The electron affinity of the cobalt atom is 64 kJ/mol.

The electron affinity of nickel is 112 kJ/mol.

The element copper has an electron affinity of 119 kJ/mol.

The electron affinity of zinc is not positive, as its atom forms no stable anion.